Calculated properties

* Ba2La2O2SeS2 in C2/m: r²SCAN+D3(BJ)-ATM direction-averaged optical dielectric constant 4.688, orientationally averaged refractive index in the long-wavelength limit 2.165
* BaCaScNbO6 in F-43m: r²SCAN direction-averaged optical dielectric constant 4.640, orientationally averaged refractive index in the long-wavelength limit 2.154, birefringence (ne − no) 0.000
* Zn3InGaO6 in R3m: PBEsol (remark: doubtful) direction-averaged optical dielectric constant 4.731, orientationally averaged refractive index in the long-wavelength limit 2.175
* Ga3AlPAs3 in Pmm2, +1.5% biaxial strain in the (001) plane: PBEsol (remark: doubtful) direction-averaged optical dielectric constant 12.19, orientationally averaged refractive index in the long-wavelength limit 3.492
* Be2Al2Si2P3N3 in P1: r²SCAN (remark: doubtful: differences from other cells or methods may come from unequal k-meshes, smearings or other settings) direction-averaged optical dielectric constant 7.602
* germanium oxide (GeO2) in C2/c: PBEsol direction-averaged optical dielectric constant 3.213, orientationally averaged refractive index in the long-wavelength limit 1.792; vs experiment: GeO2 (P42/mnm): electronic permittivity = 4.1 (in the basal plane); GeO2 (amorphous): refractive index = 1.603 (at 656 nm)
* Rb2SiH6 in Fm-3m: LDA direction-averaged optical dielectric constant 3.313, orientationally averaged refractive index in the long-wavelength limit 1.820, birefringence (ne − no) 0.000
* delafossite YCuO2 in R-3m: LDA direction-averaged optical dielectric constant 4.927, orientationally averaged refractive index in the long-wavelength limit 2.220, birefringence (ne − no) -0.111
* SrNbF7 in P2_1/m: r²SCAN direction-averaged optical dielectric constant 2.478, orientationally averaged refractive index in the long-wavelength limit 1.574
* Zn2SiS4 in Fd-3m: PBEsol (remark: doubtful) direction-averaged optical dielectric constant 8.620, orientationally averaged refractive index in the long-wavelength limit 2.936
* Rb2HfIBr5 in I4mm, +0.75% shear strain between [110] and [001]: PBEsol direction-averaged optical dielectric constant 3.668, orientationally averaged refractive index in the long-wavelength limit 1.915
* LiMgH3 in R3c: r²SCAN direction-averaged optical dielectric constant 3.605, orientationally averaged refractive index in the long-wavelength limit 1.899, birefringence (ne − no) 0.011
* Ti4Pt4In2BiSb in I-4, +4.5% uniaxial strain along [110]: PBEsol (remark: doubtful) direction-averaged optical dielectric constant 23.06, orientationally averaged refractive index in the long-wavelength limit 4.802
* MgPbSSe in P-6m2, -0.8% biaxial strain in the (0001) plane: PBEsol (remark: doubtful) direction-averaged optical dielectric constant 10.61, orientationally averaged refractive index in the long-wavelength limit 3.257
* zirconium titanate (ZrTiO4) in P-42_1m, +1% uniaxial strain along [001]: PBEsol direction-averaged optical dielectric constant 6.419, orientationally averaged refractive index in the long-wavelength limit 2.534, birefringence (ne − no) 0.143; vs experiment: ZrTiO4 (Pbcn): refractive index = 2.2 (film, at 500 nm)
* silver(I) bromide (AgBr) in P4_2/mnm: r²SCAN direction-averaged optical dielectric constant 3.882, orientationally averaged refractive index in the long-wavelength limit 1.970; vs experiment: AgBr (Fm-3m): refractive index = 2.253 (at 589.3 nm); AgBr (NaCl type, Fm-3m): electronic permittivity = 4.62
* Mg3ZnSi4As8 in P1: r²SCAN direction-averaged optical dielectric constant 9.153, orientationally averaged refractive index in the long-wavelength limit 3.025
* RbScO2 in P6_3/mmc, +2% uniaxial strain along [1-100]: AM05 direction-averaged optical dielectric constant 4.090, orientationally averaged refractive index in the long-wavelength limit 2.022
* MgCd7SSe7 in P3m1: PBEsol (remark: doubtful) direction-averaged optical dielectric constant 7.125, κl,avg (300 K) 4.693 W/(m·K), κL (⊥ c, 300 K) 5.202 W/(m·K), lattice thermal conductivity κL along c at 300 K 3.675 W/(m·K), lattice thermal conductivity (κxx + κyy + κzz)/3 at 300 K with one isotope per element 4.792 W/(m·K), orientationally averaged refractive index in the long-wavelength limit 2.669
* gallium niobate (GaNbO4) in F-43m, -0.75% uniaxial strain along [110]: PBEsol direction-averaged optical dielectric constant 2.460, orientationally averaged refractive index in the long-wavelength limit 1.568
* RbSnInBr2Cl4 in C2: r²SCAN direction-averaged optical dielectric constant 3.049, orientationally averaged refractive index in the long-wavelength limit 1.746
* MgCd5S4Se2 in Cm: PBEsol (remark: doubtful) direction-averaged optical dielectric constant 6.173, orientationally averaged refractive index in the long-wavelength limit 2.485
* KCP in Cc: r²SCAN direction-averaged optical dielectric constant 2.697, orientationally averaged refractive index in the long-wavelength limit 1.642
* LiAgTa2O6 in R3: r²SCAN+D3(BJ)-ATM direction-averaged optical dielectric constant 5.186, orientationally averaged refractive index in the long-wavelength limit 2.277, birefringence (ne − no) -0.020
* KRbMg3GeP4 in P2: EV93 direction-averaged optical dielectric constant 5.793, orientationally averaged refractive index in the long-wavelength limit 2.407
* CaCu2Se2 in P-3m1: GAM (remark: doubtful) direction-averaged optical dielectric constant 8.344, orientationally averaged refractive index in the long-wavelength limit 2.889
* YLiO2 in P6_3/mmc: r²SCAN direction-averaged optical dielectric constant 3.194, orientationally averaged refractive index in the long-wavelength limit 1.787, birefringence (ne − no) -0.218
* dipotassium disulfide (KS) in P6_3/mmc: PBEsol direction-averaged optical dielectric constant 3.478, orientationally averaged refractive index in the long-wavelength limit 1.865
* PdPbF6 in R-3m: LDA direction-averaged optical dielectric constant 3.931, orientationally averaged refractive index in the long-wavelength limit 1.983
* CsRb2KI4 in Cmmm: EV93 direction-averaged optical dielectric constant 2.643, orientationally averaged refractive index in the long-wavelength limit 1.626
* SrPb2Te2Se in Immm: PBEsol (remark: doubtful) direction-averaged optical dielectric constant 15.56, orientationally averaged refractive index in the long-wavelength limit 3.944
* Rb2Mg2PSb in P4mm: PBEsol (remark: doubtful) direction-averaged optical dielectric constant 7.229, κl,avg (300 K) 2.101 W/(m·K), κL (⊥ c, 300 K) 2.738 W/(m·K), lattice thermal conductivity κL along c at 300 K 0.827 W/(m·K), lattice thermal conductivity (κxx + κyy + κzz)/3 at 300 K with one isotope per element 2.130 W/(m·K), orientationally averaged refractive index in the long-wavelength limit 2.689